crystal & symmetry & system & experiment & method & remark & result \\
\hline
SiTaC2 & R-3m & - & - & DFT (LDA) & - & (ρλ)_ab 11.75 10⁻¹⁶ Ω m²; bulk resistivity × MFP, c direction 8.655 10⁻¹⁶ Ω m² \\
rock-salt CaS & - & under an applied pressure of 1 GPa & CaS (Fm-3m) at ambient pressure: volume 23.03 Å³/atom (diffraction) & PBE+D3 & - & volume 22.4 A^3/atom \\
GaBPSb & P3m1 & - & - & DFT-PBEsol & doubtful & ⟨ε_∞⟩ 11.44; long-wavelength index of refraction (isotropic average) 3.382 \\
TaNb & P4/nmm & - & - & DFT-r2SCAN & - & B_0 189 GPa \\
Cs2RbMnF6 & I4/mmm & - & - & r2SCAN+U & the magnetic order is undecided & maximum local magnetic moment 3.31 μ_B; magnetization 0.24 T; min(E_non-FM) − E_FM 0.0 meV per magnetic atom \\
HgZnSTe & R3m & - & - & PET-OMat-S (machine-learned potential) & - & lowest zone-centre optic mode frequency (negative when imaginary) 29.28 cm⁻¹ \\
NaLi3H4 & P4/mmm & - & - & DFT-r2SCAN & - & magnetic moment 0.00 μB/atom \\
Ca3AsCl3 & Pm-3m & - & - & DFT-PBEsol & - & B_0 41 GPa \\
Li2CuN & P6/mmm & - & - & DFT-r2SCAN & - & density 3.54 g/cc; cohesive energy (E_coh) 3.29 eV per atom; total DOS at the Fermi energy 0.044 per eV per atom \\
MnGeTe3 & Cc & - & - & r2SCAN+rVV10 & - & formation energy from the elements -0.18 eV per atom \\
PaOF3 & Cc & - & - & DFT-r2SCAN & - & ε_∞ (r2SCAN) 3.88 \\
HgZnGeSe4 & P-42c & - & - & r2SCAN+rVV10 & - & computed direct gap E_g^dir 0.87 eV \\
C2Si & P3m1 & biaxially strained by -3.6% in the (0001) plane, cell otherwise fixed & - & CHGNet 0.3.0 (machine-learned potential) & - & ΔE vs. the undeformed cell 39.01 meV/atom; average in-plane stress (tensile positive) -20.57 GPa \\
rock-salt HfC & Fm-3m & sheared by +1.5% between the [001] and [110] axes & unstrained HfC (rock salt, Fm-3m): resistivity 45 μΩ cm & DFT-PBEsol & - & bulk resistivity at room temperature 13.4 micro-ohm cm \\
AcPuO4 & R-3m & - & - & DFT-r2SCAN & - & B_0 169 GPa \\
Hf2F & R-3m & - & - & r2SCAN+rVV10 & - & magnetic moment 0.00 μB/atom \\